First-principles data

At the DFT-r2SCAN level, Mn3AuN (Pm-3m) shows a permittivity at 633 nm (ε1) of 9.1 and a permittivity at 633 nm (ε2) of 20.
According to DFT-r2SCAN, ordered Cd$_{0.8}$Mg$_{0.2}$Te (R$\bar{3}$m, No. 166) has a formation energy of -0.51 eV per atom.
According to r2SCAN + SOC, Sb$_{4}$O$_{5}$Cl$_{2}$ (P2$_{1}$/c, No. 14) has a valence spin splitting of 0.00 meV, a valence spin splitting coefficient α of 0.00 eV Å, a conduction spin splitting of 0.00 meV and a conduction spin splitting coefficient α of 0.00 eV Å.
At the DFT-HSE06 level, Y vacancy in YBO2Se (Cmc21) (remark: further charges may be stable) shows a transition level above valence band (+1/-1) of 1.13 eV, a transition level below conduction band (+1/-1) of 2.15 eV, a transition level above valence band (-1/-3) of 1.45 eV and a transition level below conduction band (-1/-3) of 1.83 eV.
According to DFT-r2SCAN, Li3In2 (R-3m) (+0.5% biaxial strain in the (0001) plane) has a lattice constant a of 4.752 Å, a lattice constant c of 14.58 Å, a density of 4.377 g/cm³, a mean distance to the nearest neighbour of 2.840 Å, a shortest distance from Li to its first shell of neighbours of 2.773 Å and a longest distance from Li to its first shell of neighbours of 3.309 Å. Experimentally, unstrained Li3In2 (R-3m) has a = 4.74, c = 14.7 Å (single crystal, single-crystal X-ray diffraction).
According to DFT-r2SCAN, a (100) slab of La$_{2}$Cu$_{9}$In$_{3}$ (Pnnm, No. 58) has a surface energy of 1.30 J/m².
At the DFT-HSE06 level, a (001) slab of Mg$_{4}$Co (C2/c, No. 15) (11.7 Å film) shows a net magnetic moment of 0.31 μB per atom.
At the LDA+U level, NiMoF$_{6}$ (R$\bar{3}$, No. 148) (+2.4% uniaxial strain along [0001]) shows a net magnetic moment of 0.00 μB per atom.